{"compound": "Li2InAsS4", "space_group": "No. 74", "method": "HSE06", "theoretical electronic band gap [eV]": 1.86}
{"compound": "Ag6AlF12", "space_group": "No. 148", "method": "HSE06", "theoretical electronic band gap [eV]": 0.06}
{"compound": "MgTi2O5 (magnesium dititanate)", "space_group": "No. 59", "method": "HSE06", "theoretical electronic band gap [eV]": 4.86, "experiment": "MgTi2O5 (alloy, Cmcm): band gap = 3.4 eV"}
{"compound": "MgCdTeSe", "space_group": "No. 160", "method": "GW (G0W0 from r2SCAN)", "theoretical electronic band gap [eV]": 2.30}
{"compound": "CuGaRhS4", "space_group": "P4122", "method": "HSE06", "theoretical electronic band gap [eV]": 0.00}
{"compound": "Mn2Fe4CoNi5", "space_group": "No. 25", "method": "PBEsol+DMFT", "theoretical electronic band gap [eV]": 0.00}
{"compound": "SrAgBr2Cl", "space_group": "No. 11", "method": "HSE06", "theoretical electronic band gap [eV]": 3.55}
{"compound": "Na2SiS3", "space_group": "No. 36", "method": "r2SCAN", "theoretical electronic band gap [eV]": 3.50}